Calculated properties

Compound  Symmetry  System  Method  Result  experimental value
TlSrFe₂Br₈  P1  -  r2SCAN+U+rVV10  average electron effective mass 46.00 mₑ  -
YbSiBr₆  P-31m  -  r2SCAN+rVV10  formation enthalpy -1.34 eV atom⁻¹  -
half-Heusler ZrNiSn  F-43m  -  DFT (r2SCAN)  constant-volume specific heat (Cv, 298 K) 0.261 kJ/(kg K)  -
CaTa₂O₆  C2/m  -  DFT (r2SCAN)  Ca phonon band center 200 cm-1; Ta phonon band center 188 cm-1; O phonon band center 459 cm-1  -
BaFe₂Se₃  Pm  -  r2SCAN+rVV10  compression modulus 38 GPa  BaFe2Se3 (Pnma): bulk modulus 33 GPa (powder, synchrotron X-ray diffraction in a diamond anvil cell with helium)
ScCuAs₂  P4/nmm  -  DFT (r2SCAN)  occupation n_3d per Sc atom 1.9; centre of gravity of the occupied Sc 3d states with respect to the Fermi energy -2.52 eV; occupation n_3d per Cu atom 9.7; centre of gravity of the occupied Cu 3d states with respect to the Fermi energy -3.19 eV; occupation n_4s per As atom 1.7; centre of gravity of the occupied As 4s states with respect to the Fermi energy -11.24 eV  -
Ag2Pt2O7  Fd-3m  -  DFT (r2SCAN)  electronic DOS at the Fermi energy 0.28 per eV per atom  -
ordered SnS₀.₂₅Se₀.₅Te₀.₂₅  Cmmm  -  DFT-PBEsol  ρ 6.156 g/cm³; mean nearest-neighbour (NN) spacing 2.936 angstrom; cell parameter a 8.438 angstrom; length of lattice vector b 11.97 angstrom; c lattice constant 4.234 angstrom; average Sn-site bond length (6 nearest neighbors) 2.992 angstrom  -
β-Na₂ThF₆  -  -  DFT (r2SCAN)  rms atomic displacement of sodium per Cartesian direction at 298 K 0.162 angstrom; rms atomic displacement of thorium per Cartesian direction at 298 K 0.085 angstrom; rms atomic displacement of fluorine per Cartesian direction at 298 K 0.127 angstrom  -
Ni2Cu  P-3m1  -  r2SCAN + spin-orbit coupling  magnetic anisotropy energy density -0.79 MJ/m³; E_MAE -0.080 meV per magnetic atom; spin magnetization μ₀M 0.45 T  -
Ni2MnGa  I4/mmm  (101) surface, ending in Mn over Ni and, on the other side, ending in Ni over Ga  DFT (r2SCAN)  average surface energy 2.06 J m-2; isotropic part of the mean tensile surface stress 2.5 N/m  -
Ba2MnP2O8  C2/m  +1.6% biaxial strain in the (001) plane  DFT-PBEsol  highest spin moment of any atom 4.202 μ_B; E_strain 3.590 meV/atom; average in-plane stress (σ_xx + σ_yy)/2 (tensile > 0) 2.159 GPa  -
Ta₃V₈Mo  P3m1  -  DFT (r2SCAN)  density of states at the Fermi level with spin-orbit coupling 0.57 per eV per atom  -
FeGa₅  I4/mcm  -  DFT (r2SCAN)  magnetic moment per atom 0.27 μB/atom  -
Ba₂InO₄  I4/mmm  -  DFT (r2SCAN)  net magnetization 0.098 T; spin polarization at the Fermi level -100 %  -
cubic MgS(100) on cubic BaO(100)  -  -  r2SCAN+rVV10  ideal work of separation 0.460 J m-2; closest atomic contact across the interface 1.93 angstrom; interface dipole potential 0.966 eV  -